Computed values

tetragonal Tm5CuSb2 (I4/mcm)
functional: the learned potential PET-OMat, at its own relaxed structure and not DFT's
volume after relaxation with a machine learning potential: 25.56 Å3/atom
formation energy from a machine learning potential at its own optimized geometries: -0.592 eV/atom
energy relative to competing phases from a machine-learning potential at its own optimized geometries: 48 meV per atom

tetragonal Ac2Tl (I4/mcm)
functional: the learned potential PET-MAD, at its own relaxed structure and not DFT's
volume after relaxation with a machine learning potential: 40.11 Å3/atom
formation energy from a machine learning potential at its own optimized geometries: -0.383 eV/atom
energy relative to competing phases from a machine-learning potential at its own optimized geometries: 27 meV per atom

tetragonal Cr2Mn2Sn2C (I4/mmm)
functional: the learned potential PET-OMATPES, at its own relaxed structure and not DFT's
volume after relaxation with a machine learning potential: 16.73 Å3/atom
formation energy from a machine learning potential at its own optimized geometries: -0.075 eV/atom
energy relative to competing phases from a machine-learning potential at its own optimized geometries: 44 meV per atom

rhombohedral KNi3InS2 (R-3m)
functional: the learned potential PET-OMATPES, at its own relaxed structure and not DFT's
volume after relaxation with a machine learning potential: 20.65 Å3/atom
formation energy from a machine learning potential at its own optimized geometries: -0.584 eV/atom
energy relative to competing phases from a machine-learning potential at its own optimized geometries: 89 meV per atom

Tb2NiGeSb3 (P-4m2)
functional: the learned potential PET-OMat, at its own relaxed structure and not DFT's
volume after relaxation with a machine learning potential: 23.96 Å3/atom
formation energy from a machine learning potential at its own optimized geometries: -0.682 eV/atom
energy relative to competing phases from a machine-learning potential at its own optimized geometries: 59 meV per atom

orthorhombic BaTe3 (barium tritelluride) (Cmcm)
functional: the learned potential PET-MAD, at its own relaxed structure and not DFT's
volume after relaxation with a machine learning potential: 38.63 Å3/atom
formation energy from a machine learning potential at its own optimized geometries: -0.911 eV/atom
energy relative to competing phases from a machine-learning potential at its own optimized geometries: 187 meV per atom

cubic IrPtP (F-43m)
functional: the learned potential PET-MAD, at its own relaxed structure and not DFT's
volume after relaxation with a machine learning potential: 14.71 Å3/atom
formation energy from a machine learning potential at its own optimized geometries: -0.361 eV/atom
energy relative to competing phases from a machine-learning potential at its own optimized geometries: 116 meV per atom

Sr3Zr2O9 (Cmc21)
functional: the learned potential PET-MAD, at its own relaxed structure and not DFT's
volume after relaxation with a machine learning potential: 13.44 Å3/atom
formation energy from a machine learning potential at its own optimized geometries: -2.985 eV/atom
energy relative to competing phases from a machine-learning potential at its own optimized geometries: 49 meV per atom

Be3CoO4 (P-43m)
functional: the learned potential PET-OMATPES, at its own relaxed structure and not DFT's
volume after relaxation with a machine learning potential: 8.09 Å3/atom
formation energy from a machine learning potential at its own optimized geometries: -2.354 eV/atom
energy relative to competing phases from a machine-learning potential at its own optimized geometries: 183 meV per atom

monoclinic GdOF (gadolinium oxyfluoride) (Cm)
functional: the learned potential PET-OMATPES, at its own relaxed structure and not DFT's
volume after relaxation with a machine learning potential: 19.81 Å3/atom
formation energy from a machine learning potential at its own optimized geometries: -3.947 eV/atom
energy relative to competing phases from a machine-learning potential at its own optimized geometries: 176 meV per atom
lab value: GdOF (R-3m): formation enthalpy -1201 kJ/mol (powder, 298 K, oxide melt drop solution calorimetry)

Ti2Co3Be (P63/mmc)
functional: the learned potential PET-OMATPES, at its own relaxed structure and not DFT's
volume after relaxation with a machine learning potential: 11.47 Å3/atom
formation energy from a machine learning potential at its own optimized geometries: -0.302 eV/atom
energy relative to competing phases from a machine-learning potential at its own optimized geometries: 88 meV per atom

trigonal Nb2CP2 (P-3m1)
functional: the learned potential PET-MAD, at its own relaxed structure and not DFT's
volume after relaxation with a machine learning potential: 14.83 Å3/atom
formation energy from a machine learning potential at its own optimized geometries: -0.393 eV/atom
energy relative to competing phases from a machine-learning potential at its own optimized geometries: 498 meV per atom